formula; space group; system; experimental value; method; remark; result
Sc₁₅W₁₆MoN₄₈; P1, triclinic; -; -; r²SCAN; -; "D_calc 7.86 g/cm3; cohesive energy 6.34 eV per atom"
BAs; -; Hf interstitial migration, zinc-blende, doubly positive; -; RPA+ on r2SCAN's orbitals; "r2SCAN's gap at that k-point is only 0.47 eV in one structure, and the RPA is unsure at small gaps; this method missed its lab check"; barrier to long-range migration in 3D 2.46 eV
K₂RaTa₂O₇; I4/mmm, tetragonal; -; -; r²SCAN; -; electron effective mass m* 0.49 m0
ScRhBi₂; P4/nmm, tetragonal; -; -; r²SCAN; -; calculated energy gap including spin-orbit interaction 0.00 eV
YPSe₂S₂; P1̄, triclinic; -; -; r2SCAN+rVV10 and r2SCAN; -; "strongest IR peak position 446 cm⁻¹; intensity of the strongest IR band 403 km/mol; combined IR intensity of all vibrational modes 1621 km/mol; frequency of the highest polar LO mode 545 cm⁻¹"
AuOCl; R3̄, rhombohedral; -; -; r²SCAN; -; "strongest IR peak position 625 cm⁻¹; intensity of the strongest IR band 223 km/mol; combined IR intensity of all vibrational modes 635 km/mol; frequency of the highest polar LO mode 641 cm⁻¹"
calcium titanate-type MgAl₂O₄; -; V_O defect, 8f site, fractional coordinates 0, 0.27, 0.61; -; r2SCAN with HSE06 band edges; further charges may be stable; PL FWHM (300 K, electron capture, initial charge +2) 0.88 eV
Ca2CuAu4Ga3; P-4m2; -; -; r²SCAN; -; maximum ρλ over the transport axes 20.2 ×10⁻¹⁶ Ω m²
Hf₆ZrNbN₈; P3m1, trigonal; C_N defect (site 7 of 8), doped with 4.17% carbon; -; r²SCAN; -; "lattice constant a 3.124 Å; cell length c 21.77 Å; doped-site bond distance d_avg, averaged over the 6 nearest neighbours 2.266 Å; per-atom volume change ΔV/V0 0.333 %"
RbAgAl2I8; P-3; -; -; r2SCAN+rVV10; -; "main component Vzz of the EFG tensor at Al -0.146 ×10²¹ V/m²; asymmetry parameter η of the Al EFG tensor 0.00; Al quadrupolar coupling magnitude 0.517 MHz; highest NQR transition frequency for Al 0.155 MHz"
NbTe₄ (100) on top of ErAuSn (110); -; -; -; r2SCAN+rVV10; -; "minimum distance across the interface d_min 2.85 Å; interface dipole barrier 0.71 eV"
YMg4Ag5; P4/mmm; -; -; r²SCAN; metallic, and in good metals electrons carry most of the heat; "B/G 2.33; longitudinal sound velocity 4.16 km/s; transverse speed of sound 2.17 km/s; mean sound speed 2.43 km/s; Debye temperature 270 K; κph,min 0.66 W m-1 K-1"
LaSc2F3At6; Cm; on the lattice of LaY2F3At6; -; HSE06+D3(BJ); -; lowest zone-centre optic mode frequency (negative when imaginary) -95.33 cm⁻¹
Ga₂Al₂As₃Bi; Fmm2, orthorhombic; -; -; HSE06; -; calculated band gap Eg 1.07 eV
Ca₄SiN₄; P2₁/c, monoclinic; -; -; r²SCAN; -; "single-axis rms displacement u_rms (Ca, 298 K) 0.084 Å; single-axis rms displacement u_rms (Si, 298 K) 0.065 Å; single-axis rms displacement u_rms (N, 298 K) 0.083 Å"
PbB₄O₇; Pmn2₁, orthorhombic; -; volume = 8.58 Å³/atom (293 K, diffraction); r2SCAN+rVV10; -; mean atomic volume 8.5 Å³/atom
CaO; -; F_O defect, in the growth environment that most promotes this defect; -; r2SCAN with HSE06 band edges; further charges may be stable; formation energy for EF in the middle of the band gap -1.13 eV
Mg2Co3O8; P63mc; -; -; r2SCAN+U; -; "closest Co–O contact distance 1.82 Å; closest Mg–O contact distance 1.91 Å"
Ba₆PtAg; P3̄1c, trigonal; -; -; r²SCAN; -; magnetic moment 0.06 Bohr magnetons per atom
Mg₆MnS₈; Fm3̄m, cubic; -; -; r²SCAN; -; largest on-site spin moment (sphere-integrated) 3.12 μB
Fe2IrRh3Pt3; Cm; +0.5% biaxial strain in the (010) plane; -; SevenNet-l3i5 (machine-learned potential); not the ground state; mean atomic volume 14.3 Å³/atom
(101) ordered Ba₂.₅Ca₀.₅Mg₂ surface; P4/mmm, tetragonal; 8.4 Å thick layer; -; BEEF-vdW; doubtful; electronic DOS in a window of about ±0.2 eV centered on the Fermi energy 1.325 states/eV per atom
ordered CdTe₀.₇₅Se₀.₂₅; R3m, rhombohedral; self-trapped hole (STH); -; r2SCAN+rVV10; no self-trapped carrier was found; self-trapping energy EST 0.00 eV
Hf₂Nb₂Fe₇Rh; R3m, rhombohedral; u: 6.3, double counting: fixed, bands: r2scan, kelvin: 600; -; r2SCAN+DMFT at 600 K with U = 6.3 eV and a fixed double counting; -; magnetic-ion contribution to the states at the poorer edge of the DMFT gap (0 if there is no gap or a wide band sets it) 0.00 %
Ca(OH)Cl; P6₃mc, hexagonal; Hᵢ defect, in the growth environment that most promotes this defect; -; r2SCAN with HSE06 band edges; -; "defect formation energy at the valence band maximum (q = +1) -1.50 eV; defect formation energy at the valence band maximum (q = 0) 3.03 eV; defect formation energy at the valence band maximum (q = -1) 6.59 eV"
(110) ZnTiMoO₆ surface; P4̄2₁m, tetragonal; -; -; r²SCAN; -; surface formation energy 0.74 J/m2
YMg3Cu3; P63/m; -; -; r²SCAN; -; "Im ε_inter at ħω = 3 eV 8.2; Im ε_inter at ħω = 5 eV 4.6"
Ba₄CaTa₃O₁₂; Im3̄m, cubic; -; -; r²SCAN; -; "perceptual lightness L* 36; redness (a*) -1; b* coordinate in CIELAB colour space -8; chroma C* 8"
UH2O4; Cmce; +2% biaxial strain in the (100) plane; -; PBEsol; -; "harmonic mean of the directional hole effective masses 1.967 m0; strain energy 2.864 meV atom⁻¹; average in-plane stress (tensile positive) 2.055 GPa"
CaRhNiGe₂; I4̄m2, tetragonal; same cell size and shape as CaRhNiSi₂; -; SevenNet-l3i5 (machine-learned potential); -; lowest zone-centre optic mode frequency (negative when imaginary) 101.4 cm⁻¹
BaCu₃Si₂; C2/m, monoclinic; -; -; r²SCAN; -; "main component Vzz of the EFG tensor at Ba -9.33 ×10²¹ V/m²; asymmetry parameter η of the Ba EFG tensor 0.01; Ba quadrupolar coupling magnitude 53.3 MHz; highest NQR transition frequency for Ba 26.6 MHz"
Sr₂YPaAs₄; P2/m, monoclinic; -; -; r2SCAN+rVV10; -; enthalpy of formation -1.52 eV per atom